Calculations on Ti5B4N3 in P-3m1 with r2SCAN yield a signed distance to the hull of all other phases (positive above) of 30 meV/atom.
Calculations on ZrHf3N4 in Pm-3m with PBEsol yield a DOS within ~0.2 eV of E_F of 0.317 states/eV per atom, a polycrystalline shear modulus in the Voigt-Reuss-Hill approximation of 164.9 GPa, a VRH-averaged elastic modulus E of 414.0 GPa, a single-crystal elastic constant C11 of 617.3 GPa, a single-crystal elastic constant C12 of 114.0 GPa and a single-crystal elastic constant C44 of 123.5 GPa.
With r2SCAN, we obtain for BaSn2V2O8 in R-3m, no. 166 a density ρ of 4.08 g/cm³, a signed distance to the hull of all other phases (positive above) of 60 meV/atom and a cohesive energy (E_coh) of 5.52 eV atom⁻¹.
Calculations on LiAg3Te2 in P2_1, no. 4 with PBE yield a calculated band gap of 0.0 eV.
With rev-vdW-DF2, we obtain for 6R-TaS2 in R3m a density ρ of 7.06 g/cm³, a signed distance to the hull of all other phases (positive above) of 6 meV/atom and a DOS at the Fermi level of 0.56 per eV per atom. In experiments on TaS2 (hexagonal, P63/mmc), the density is 6.86 g/cm³.
Calculations on KBiO2 in C2/c with a calculation of effective masses (r²SCAN on HSE06's structure, without spin-orbit coupling) yield an abs(E_v↑ − E_v↓) of 0.00 eV.
With r2SCAN, we obtain for BaNb2O6 in P-3 a heat of formation of -3.1 eV atom⁻¹.
With HSE06, we obtain for thortveitite-type Zn2P2O7 a heat of formation of -2.1 eV atom⁻¹. Experimentally, Zn2P2O7 (C2/c) has a formation enthalpy of -600 kcal/mol (single crystal, 298.15 K).
Calculations on NiRuTaTe2 in P1, no. 1 with r²SCAN+rVV10 yield a density ρ of 9.72 g/cm³, a signed distance to the hull of all other phases (positive above) of 47 meV/atom, a cohesive energy (E_coh) of 5.35 eV atom⁻¹ and a DOS at the Fermi level of 0.48 per eV per atom.
With r2SCAN, we obtain for Tl3NbO4 in I-43m a calculated E_g (direct) of 3.08 eV.
With r2SCAN, we obtain for BiSI in Pmmn, no. 59 an electron effective mass in the lightest direction of 0.09 m_0, an effective electron mass m_n* in the direction of largest mass of 3.37 m_0, an electron DOS mass of 1.44 m_0, a splitting between the lowest and next conduction bands at the conduction band minimum of 0.00 eV, a minimum CB to CB+1 separation ΔE_min around the CBM of 0.00 eV and a minimum eigenvalue of the hole effective-mass tensor of 0.22 m_0.
With r2SCAN, we obtain for CsAlF4 in C2/c, no. 15 a density ρ of 3.54 g/cm³, a signed distance to the hull of all other phases (positive above) of 26 meV/atom and a cohesive energy (E_coh) of 4.93 eV atom⁻¹.
Calculations on SrZrO3 in Pnma, no. 62 with HSE06 yield a calculated E_g (direct) of 5.35 eV.
With r2SCAN, we obtain for double perovskite NaBa2ReO6 an average volume per atom of 14 Å3/atom. In experiments on it, the volume is 14.18 Å³/atom (diffraction).
With Boltzmann equation in r²SCAN, we obtain for Ce2SbON in P4_2/mmc, no. 131 (temperature: 300) an average κ_L at 300 K (BTE, r2SCAN) of 7.75 W/mK.
Calculations on AlVC2 in R-3m, no. 166 (lattice parameters set to AlNbC2 values) with PBEsol yield an in-plane ρ_0 × λ (⊥ c) of 14.77 10⁻¹⁶ Ω m² and a ρλ along the c-axis of 15.42 10⁻¹⁶ Ω m².